First-principles data

Crystal & Space group & Case & Method & Remark & Result & lab value \\
\hline
KAcS$_{2}$ & R$\bar{3}$m, No. 166 & - & r2SCAN & - & ΔE$_{f}$ -2.19 eV per atom & - \\
SbNS$_{2}$Cl$_{6}$ & Immm, No. 71 & - & r2SCAN+rVV10 & - & polar well depth 0.0 meV atom⁻¹; polarisation reversal barrier 0.0 meV atom⁻¹ & - \\
Cu$_{3}$VTe$_{3}$Se & R3m, No. 160 & - & r2SCAN & - & magnetization M 0.00 μB/atom & - \\
Y$_{4}$O$_{5}$S & P$\bar{3}$m1, No. 164 & - & rev-vdW-DF2 & - & D$_{calc}$ 5.23 g/cm³; E$_{hull}$ (compound itself excluded from the hull) 31 meV atom⁻¹ & - \\
cubic CsK$_{2}$Sb & - & - & PBEsol & - & ΔE$_{f}$ -0.42 eV per atom & - \\
CrVO$_{3}$ & C2/c, No. 15 & - & PBE & - & magnetization M 1.00 μB/atom & - \\
BaSrZr$_{2}$O$_{6}$ & Imm2, No. 44 & - & PBEsol & doubtful & directional harmonic mean hole mass ⟨1/m$_{h}$*⟩⁻¹ 2.434 m_e & - \\
Cs2AuScI6 & Fm-3m & - & r2SCAN+rVV10 & - & cell volume per atom 40.1 Å^3/atom & - \\
Li$_{2}$CaC$_{6}$P & R3m, No. 160 & - & r2SCAN+rVV10 & - & lowest principal plasma energy 0.27 eV; flat-surface solar absorptance 59 %; LSPR quality factor −ε′/ε″ (λ = 633 nm) 0.00; reflectance at 633 nm 14 % & - \\
Ga$_{3}$MoO$_{6}$ & R$\bar{3}$, No. 148 & transition: Néel & r2SCAN+U fit to orders & - & Weiss temperature θ from a fit to spin-configuration energies -1923 K; width of the magnon spectrum from mapping the energies of magnetic orders onto a spin model 318 meV; magnon speed from a fit to the energies of magnetic configurations 99.9 km s⁻¹ & - \\
MoBr$_{3}$ & R$\bar{3}$c, No. 167 & - & r2SCAN+rVV10 & - & ΔE$_{f}$ -0.67 eV per atom & MoBr3 (phase not stated): formation enthalpy = -283.7 kJ/mol (298.15 K, equilibrium measurements) \\
CoGa$_{4}$ & I4/mmm, No. 139 & - & r2SCAN & - & D$_{calc}$ 6.73 g/cm³; E$_{hull}$ (compound itself excluded from the hull) 134 meV atom⁻¹; E$_{coh}$ 3.23 eV per atom; total DOS at the Fermi energy 0.59 per eV per atom & - \\
ScAl$_{3}$O$_{3}$N$_{2}$ & P6$_{3}$/mmc, No. 194 & - & r2SCAN & - & D$_{calc}$ 3.59 g/cm³; E$_{hull}$ (compound itself excluded from the hull) 48 meV atom⁻¹; E$_{coh}$ 6.32 eV per atom & - \\
NaAgBr$_{2}$ & P4/mmm, No. 123 & - & r2SCAN & - & D$_{calc}$ 4.83 g/cm³; E$_{coh}$ 2.78 eV per atom & - \\
Na$_{4}$LiAlO$_{4}$ & C2/c, No. 15 & - & PBE & - & magnetization M 0.00 μB/atom & - \\
PbCu2O2 & C2/c & - & r2SCAN+rVV10 & - & cell volume per atom 14.7 Å^3/atom & volume = 15.08 Å³/atom (diffraction) \\